DFT results

At the PET-OMAD-S (machine-learned potential) level, rhombohedral MoNbCN (R3m, #160) (at 10 GPa) (remark: without LO-TO splitting) shows a highest phonon wavenumber at q = 0 (without LO–TO splitting) of 724 1/cm.
At the DFT (PBEsol) level, tetragonal Co4Rh intermetallic (I4/m, #87) (-1% biaxial strain in the (001) plane) (remark: without LO-TO splitting) shows a highest phonon wavenumber at q = 0 (without LO–TO splitting) of 255 1/cm.
According to r2SCAN meta-GGA, AlNbO4 (Pnc2) (+0.8% uniaxial strain along [100]) (remark: without LO-TO splitting) has a highest phonon wavenumber at q = 0 (without LO–TO splitting) of 880 1/cm.
At the r2SCAN meta-GGA level, RbLi2BiBr3Cl3 (P1) (+1% biaxial strain in the (100) plane) (remark: without LO-TO splitting) shows a highest phonon wavenumber at q = 0 (without LO–TO splitting) of 275 1/cm.
At the DFT (PBEsol) level, monoclinic Ga2Na2O2SSe (Pm, #6) (+2% biaxial strain in the (001) plane, other dimensions held) (remark: without LO-TO splitting) shows a highest phonon wavenumber at q = 0 (without LO–TO splitting) of 671 1/cm.
According to MACE-MPA-0 (machine-learned potential), tetragonal zirconium palladium antimonide Zr2PdSb3 (P-4m2, #115) (remark: without LO-TO splitting) has a highest phonon wavenumber at q = 0 (without LO–TO splitting) of 163 1/cm.
According to r2SCAN meta-GGA, corderoite (Hg3S2Cl2) (remark: without LO-TO splitting) has a highest phonon wavenumber at q = 0 (without LO–TO splitting) of 311 1/cm.
At the SevenNet-l3i5 (machine-learned potential) level, rhombohedral magnesium gallium bismuth oxide Mg2GaBiO6 (R3, #146) (remark: without LO-TO splitting) shows a highest phonon wavenumber at q = 0 (without LO–TO splitting) of 583 1/cm.
According to r2SCAN+U, monoclinic iron gallium fluoride FeGaF5 (C2/m, #12) (remark: without LO-TO splitting) has a highest phonon wavenumber at q = 0 (without LO–TO splitting) of 658 1/cm.
At the HSE06 hybrid DFT level, orthorhombic ordered In0.5Al0.5Bi (Pmmn, #59) (remark: without LO-TO splitting) shows a highest phonon wavenumber at q = 0 (without LO–TO splitting) of 200 1/cm.
According to r2SCAN+rVV10, Cs2CdBr2Cl2 (I4/mmm) (remark: without LO-TO splitting) has a highest phonon wavenumber at q = 0 (without LO–TO splitting) of 227 1/cm.
At the MACE-MPA-0 (machine-learned potential) level, cubic LaAgAlIn intermetallic (F-43m, #216) (remark: without LO-TO splitting) shows a highest phonon wavenumber at q = 0 (without LO–TO splitting) of 202 1/cm.
At the DFT (PBEsol) level, tetragonal Mg2PdAg intermetallic (P4/mmm, #123) (remark: without LO-TO splitting) shows a highest phonon wavenumber at q = 0 (without LO–TO splitting) of 288 1/cm.
According to rVV10, rhombohedral lithium titanium chloride Li2TiCl6 (R-3, #148) (remark: without LO-TO splitting) has a highest phonon wavenumber at q = 0 (without LO–TO splitting) of 363 1/cm.
At the r2SCAN meta-GGA level, cubic ordered SrZr0.5Ti0.5O3 (Fm-3m, #225) (remark: has imaginary modes; without LO-TO splitting) shows a highest phonon wavenumber at q = 0 (without LO–TO splitting) of 852 1/cm.
At the r2SCAN+U level, Na9Li3Fe6(PO4)8 (R3) (remark: without LO-TO splitting) shows a highest phonon wavenumber at q = 0 (without LO–TO splitting) of 1126 1/cm.
At the DFT (PBEsol) level, Ga2InAs2Sb (P3m1) (remark: without LO-TO splitting) shows a highest phonon wavenumber at q = 0 (without LO–TO splitting) of 258 1/cm.
According to DFT (PBEsol), rhombohedral ordered Sn0.2Si0.3Ge0.5 (R3m, #160) (+1.5% shear strain between [0001] and [1-100]) (remark: without LO-TO splitting) has a highest phonon wavenumber at q = 0 (without LO–TO splitting) of 381 1/cm.
At the DFT-LDA level, cubic Ag3SeH (Pm-3m, #221) (remark: without LO-TO splitting) shows a highest phonon wavenumber at q = 0 (without LO–TO splitting) of 436 1/cm.
According to r2SCAN meta-GGA, orthorhombic rubidium copper iodide Rb3CuI2 (Immm, #71) (remark: without LO-TO splitting) has a highest phonon wavenumber at q = 0 (without LO–TO splitting) of 83 1/cm.
According to DFT (PBEsol), trigonal Ga3AsSb2 (P-3m1, #164) (remark: without LO-TO splitting) has a highest phonon wavenumber at q = 0 (without LO–TO splitting) of 151 1/cm.
According to r2SCAN meta-GGA, Sr2AsCl (R-3m) (remark: without LO-TO splitting) has a highest phonon wavenumber at q = 0 (without LO–TO splitting) of 169 1/cm.
At the MACE-MPA-0 (machine-learned potential) level, orthorhombic calcium titanium nitride CaTi2N3 (Immm, #71) (remark: without LO-TO splitting) shows a highest phonon wavenumber at q = 0 (without LO–TO splitting) of 621 1/cm.
At the DFT (PBEsol) level, LiCdPTe4 (I-4) (-2.4% uniaxial strain along [110]) (remark: without LO-TO splitting) shows a highest phonon wavenumber at q = 0 (without LO–TO splitting) of 354 1/cm.
According to r2SCAN meta-GGA, the gallium antimonide GaSb (+6.75% shear strain between [110] and [001]) (remark: without LO-TO splitting) has a highest phonon wavenumber at q = 0 (without LO–TO splitting) of 228 1/cm. Experiment gives GaSb (F-43m) a highest zone-centre phonon of 226 cm⁻¹ (by Raman scattering, on a bulk sample).
According to SevenNet-l3i5 (machine-learned potential), trigonal rubidium copper gallium fluoride RbCuGaF6 (P312, #149) (remark: without LO-TO splitting) has a highest phonon wavenumber at q = 0 (without LO–TO splitting) of 472 1/cm.
At the MACE-MPA-0 (machine-learned potential) level, Cu2HfSSe2 (C2/m) (remark: without LO-TO splitting) shows a highest phonon wavenumber at q = 0 (without LO–TO splitting) of 284 1/cm.
According to DFT (PBEsol), monoclinic Ba2In3Sn intermetallic (Cm, #8) (remark: without LO-TO splitting) has a highest phonon wavenumber at q = 0 (without LO–TO splitting) of 143 1/cm.
At the r2SCAN meta-GGA level, monoclinic Sr2IrO8H8 (P21/c, #14) (remark: without LO-TO splitting) shows a highest phonon wavenumber at q = 0 (without LO–TO splitting) of 3762 1/cm.
At the r2SCAN meta-GGA level, tetragonal Hf2Pb intermetallic (I4/mcm, #140) (remark: without LO-TO splitting) shows a highest phonon wavenumber at q = 0 (without LO–TO splitting) of 206 1/cm.
At the DFT (PBEsol) level, tetragonal Pt3AuZn4 intermetallic (P4/mmm, #123) (remark: without LO-TO splitting) shows a highest phonon wavenumber at q = 0 (without LO–TO splitting) of 217 1/cm.
At the r2SCAN meta-GGA level, YCu2O4 (C2/c) (remark: without LO-TO splitting) shows a highest phonon wavenumber at q = 0 (without LO–TO splitting) of 651 1/cm.